CaZnP (C2/m); HSE06; calculated band-gap energy: 1.2 eV
SnZr3 (Cmcm, orthorhombic), (001)-oriented surface, 7.7 Å thick film; r²SCAN; calculated band-gap energy: 0.0 eV; vs experiment: bulk SnZr3 (A15, Pm-3n): band gap = 0 eV (a metal, no gap)
MgIrSn2 (Cmcm), -3% uniaxial strain along [001]; PBEsol; calculated band-gap energy: 0.0 eV
beta-Bi2O3; G0W0 with spin-orbit coupling; calculated band-gap energy: 2.8 eV; vs experiment: band gap = 2.58 eV (β, indirect)
C6H8O6U (P-1, triclinic); HSE06; calculated band-gap energy: 4.7 eV
Li4HF3 (Pm-3m, cubic); PBEsol; calculated band-gap energy: 6.8 eV
Ba5Ta2O11 (C2/c, monoclinic); HSE06; calculated band-gap energy: 4.7 eV
Os2ThP2 (P3_221, trigonal); r2SCAN+rVV10; calculated band-gap energy: 0.5 eV
Ni3Sc5 (Pnma, orthorhombic); r²SCAN; calculated band-gap energy: 0.0 eV
TbBe13 (Fm-3c); r²SCAN (remark: 4f levels left out); calculated band-gap energy: 0.0 eV
MnBaS3 (Pnma, orthorhombic); HSE06; calculated band-gap energy: 1.1 eV
sulvanite Cu3NbSe4 (P-43m); DD-r2SCANH with spin-orbit coupling; calculated band-gap energy: 2.3 eV; vs experiment: band gap = 2.14 eV (powder, optical absorption)